First-principles data

Crystal  Space group  Method  Result  measured
Mg2SnBi  P1  r2SCAN+rVV10  electrons per atom (filled shells, Bi 6p) 4.5; band centre from the Fermi level (filled shells, Bi 6p) -2.70 eV  -
Y3CoC4  P-1  r2SCAN  resistivity times mean free path along worst axis 46.7 ×10⁻¹⁶ Ω m²  -
RbMgSnTe3  P21/m  r2SCAN+rVV10  field gradient Vzz (Rb) -2.17 ×10²¹ V/m²; field gradient's asymmetry (Rb) 0.73; quadrupole coupling size (Rb) 7.00 MHz; highest NQR line (Rb) 3.80 MHz; field gradient Vzz (Mg) -0.35 ×10²¹ V/m²; field gradient's asymmetry (Mg) 0.94  -
zirconium(IV) selenide  P63mc  HSE06  theoretical smallest direct gap 1.823 eV  ZrSe2 (P-3m1): smallest direct gap 1.61 eV